DFT results

Crystal; Space group; System; Theory; Remark; Result; experimental value
Ni₉CoSb₂; #123; -; DFT-r2SCAN; -; "E_above_hull 52 meV/atom; energy of cohesion 4.35 eV atom⁻¹; DOS at the Fermi level 0.94 per eV per atom; Sommerfeld parameter γ from the bare DOS at EF 26.5 mJ/(mol K²); calculated density 9.61 g/cm^3; ΔEf with SOC -0.036 eV atom⁻¹"; -
β-B₂O₃; -; -; first-order quasi-harmonic phonons in HSE06 (with r2SCAN's k-mesh correction); -; "HSE06 direction-averaged linear CTE at 300 K 3.4 ppm/°C; mean linear thermal expansion coefficient from 300 to 1000 K calculated with HSE06 6.1 ppm/°C; Grüneisen γ (300 K, HSE06) 0.73; thermal pressure coefficient γV at 300 K calculated with HSE06 1.79 MPa/K; B_Reuss at 300 K from HSE06 174.5 GPa; isobaric molar heat capacity at 300 K using the HSE06 hybrid functional 55.5 J/(mol K)"; "bulk modulus 169 GPa (powder, synchrotron X-ray diffraction in a diamond anvil cell); B2O3 (amorphous): linear thermal expansion coefficient 15.93 10⁻⁶/K (273 to 373 K), Grüneisen parameter 0.35 (293 K); B2O3 (α (hexagonal), P3121): heat capacity 62.93 J/(mol K) (single crystal)"
Ga₅Rh₂Ba; #12; -; PBEsol+DMFT; -; Sommerfeld parameter γ 8.640 mJ/(mol K²); -
Be₈Ni₄Co; #10; -; r2SCAN, harmonic; -; "vibrational contribution to the entropy at 298 K using the r²SCAN functional 213 J/(mol K); r2SCAN maximum zone-center phonon frequency without the nonanalytic correction 603 cm^-1; r²SCAN minimum phonon frequency (negative if imaginary, otherwise set to 0) 0 cm^-1; lowest Γ-point optical phonon frequency (r2SCAN, negative if imaginary) 88 cm^-1; mode-averaged phonon frequency ω_avg from the r2SCAN meta-GGA 378 cm^-1; zero-point energy EZP from r2SCAN phonons 70.4 meV/atom"; -
La6CuIn3; Pnnm; -; DFT-r2SCAN; -; "E_above_hull 74 meV/atom; energy of cohesion 3.86 eV atom⁻¹; DOS at the Fermi level 0.60 per eV per atom; Sommerfeld parameter γ from the bare DOS at EF 14.2 mJ/(mol K²); calculated density 6.52 g/cm^3"; -
Sn₇Rh₂Sr₃; #65; -; DFT-r2SCAN; -; "E_above_hull 39 meV/atom; energy of cohesion 3.85 eV atom⁻¹; DOS at the Fermi level 0.51 per eV per atom; Sommerfeld parameter γ from the bare DOS at EF 14.5 mJ/(mol K²); calculated density 6.77 g/cm^3; ΔEf with SOC -0.591 eV atom⁻¹"; -
Au₃AgCu; #12; -; DFT-r2SCAN; -; "E_above_hull 55 meV/atom; energy of cohesion 3.41 eV atom⁻¹; DOS at the Fermi level 0.29 per eV per atom; Sommerfeld parameter γ from the bare DOS at EF 3.35 mJ/(mol K²); calculated density 15.28 g/cm^3; ΔEf with SOC -0.011 eV atom⁻¹"; -
Hf4TiIn3; P4/mmm; -; DFT-r2SCAN; -; "E_above_hull 43 meV/atom; energy of cohesion 4.86 eV atom⁻¹; DOS at the Fermi level 0.90 per eV per atom; Sommerfeld parameter γ from the bare DOS at EF 16.96 mJ/(mol K²); calculated density 10.9 g/cm^3; ΔEf with SOC -0.195 eV atom⁻¹"; -
Cu₂Pt₈Hf; #12; -; DFT-r2SCAN; -; "E_above_hull 59 meV/atom; energy of cohesion 5.88 eV atom⁻¹; DOS at the Fermi level 0.73 per eV per atom; Sommerfeld parameter γ from the bare DOS at EF 18.8 mJ/(mol K²); calculated density 18.7 g/cm^3; ΔEf with SOC -0.440 eV atom⁻¹"; -
Cr₄BaS₇; #14; -; DFT-r2SCAN; -; "vibrational contribution to the entropy at 50 K 29 J/(mol K); vibrational contribution to the entropy at 100 K 92 J/(mol K); vibrational contribution to the entropy at 200 K 224 J/(mol K); vibrational contribution to the entropy at 298 K 325 J/(mol K); vibrational contribution to the entropy at 600 K 522 J/(mol K); vibrational contribution to the entropy at 1000 K 672 J/(mol K)"; -
Sn-doped Au₃In (Sn on 2/6 In sites); -; -; DFT-r2SCAN; -; "volume change on formation from the elements -6.25 %; formation enthalpy ΔHf -0.1048 eV/atom; decomposition energy (compound minus competing phases) 0.0225 eV/atom"; -
amorphous W₀.₇₁Zr₀.₂₉; -; -; DFT-r2SCAN; "a learned potential made the glass; some cells are partly ordered"; "DOS at the Fermi level 0.80 per eV per atom; unrenormalised electronic heat capacity coefficient 2.3 ×10⁻⁴ k_B/K per atom"; -
BiCu6O8; Fm-3m; -; DFT-r2SCAN; -; "vibrational contribution to the entropy at 50 K 20 J/(mol K); vibrational contribution to the entropy at 100 K 76 J/(mol K); vibrational contribution to the entropy at 200 K 201 J/(mol K); vibrational contribution to the entropy at 298 K 310 J/(mol K); vibrational contribution to the entropy at 600 K 542 J/(mol K); vibrational contribution to the entropy at 1000 K 724 J/(mol K)"; -
HfTeO₅; #15; -; DFT-r2SCAN; -; "vibrational contribution to the entropy at 50 K 7.0 J/(mol K); vibrational contribution to the entropy at 100 K 30.1 J/(mol K); vibrational contribution to the entropy at 200 K 82.6 J/(mol K); vibrational contribution to the entropy at 298 K 128.1 J/(mol K); vibrational contribution to the entropy at 600 K 229.6 J/(mol K); vibrational contribution to the entropy at 1000 K 313.6 J/(mol K)"; -
Au₂CaSb; #225; -; DFT-r2SCAN; -; "E_above_hull 160 meV/atom; energy of cohesion 3.40 eV atom⁻¹; DOS at the Fermi level 0.48 per eV per atom; Sommerfeld parameter γ from the bare DOS at EF 4.56 mJ/(mol K²); calculated density 10.52 g/cm^3; ΔEf with SOC -0.517 eV atom⁻¹"; -
RhPt2Zn; P4/mmm; -; DFT-r2SCAN; -; "E_above_hull 37 meV/atom; energy of cohesion 4.88 eV atom⁻¹; DOS at the Fermi level 0.71 per eV per atom; Sommerfeld parameter γ from the bare DOS at EF 6.72 mJ/(mol K²); calculated density 16.09 g/cm^3; ΔEf with SOC -0.297 eV atom⁻¹"; -
amorphous zirconium hafnium barium oxynitride (Zr₀.₅₄Hf₀.₃₈Ba₀.₀₈O₀.₇₆₈N₀.₇₆₈); -; -; r2SCAN+rVV10; a learned potential made the glass; "vibrational entropy (300 K) 2.49 k_B per atom; vibrational zero-point energy 66.0 meV/atom"; -
ScNi2P2; P-3m1; -; DFT-PBEsol; -; "lowest q = 0 optical phonon frequency ν_opt (minus sign if imaginary) 145.9 cm^-1; average linear thermal expansion coefficient at 300 K 10.10 ppm/°C; Grüneisen coefficient at a temperature of 300 K 1.647; Cp(300 K) 113.50 J/(mol K); 298.15 K entropy 126.00 J/(mol K)"; -
NbTiLaO₆; #143; -; r2SCAN, harmonic; -; "edge wavenumber ratio ν_high/ν_low for the first gap in the r2SCAN lattice vibration spectrum (1 in the absence of a gap) 1.04; zero-point energy EZP from r2SCAN phonons 65.9 meV/atom; vibrational contribution to the entropy at 298 K using the r²SCAN functional 185.4 J/(mol K); r2SCAN harmonic volumetric specific heat at 298 K 2.337 MJ/(m³·K)"; -
a-C0.58H0.32Si0.1 (mass density 2.470 g cm⁻³); -; -; r2SCAN+rVV10; "a learned potential made the glass; the glass is under strong stress"; "vibrational entropy (300 K) 0.674 k_B per atom; vibrational zero-point energy 202 meV/atom"; -
Pd₈TeSe; #5; under biaxial strain of -1% in the (001) plane; PBEsol+DMFT; -; Sommerfeld parameter γ 15.37 mJ/(mol K²); -
Ni₃PtCo (11-20); #160; 5.1 Å thick film; PBEsol+DMFT; -; Sommerfeld parameter γ 142.80 mJ/(mol K²); -
PtNiRh₆; #65; -; PBEsol+DMFT; -; Sommerfeld parameter γ 43.720 mJ/(mol K²); -
TiRuSi; Pnma; -; DFT-r2SCAN; -; "isochoric heat capacity CV at T = 50 K 10.8 J/(mol K); isochoric heat capacity CV at T = 100 K 33.0 J/(mol K); isochoric heat capacity CV at T = 200 K 57.0 J/(mol K); isochoric heat capacity CV at T = 298 K 65.4 J/(mol K); isochoric heat capacity CV at T = 600 K 72.3 J/(mol K); isochoric heat capacity CV at T = 1000 K 73.8 J/(mol K)"; -